Experimental results

composition	unit-cell volume (experimental)
RbLiP2O6 (Fdd2, 320 atoms per cell, 296 K, diffraction)	4586 Å³, or 14.33 Å³ per atom
(NH4)2(VO)(P2O7) (P4bm, Z = 2)	397.6 Å³, or 9.47 Å³ per atom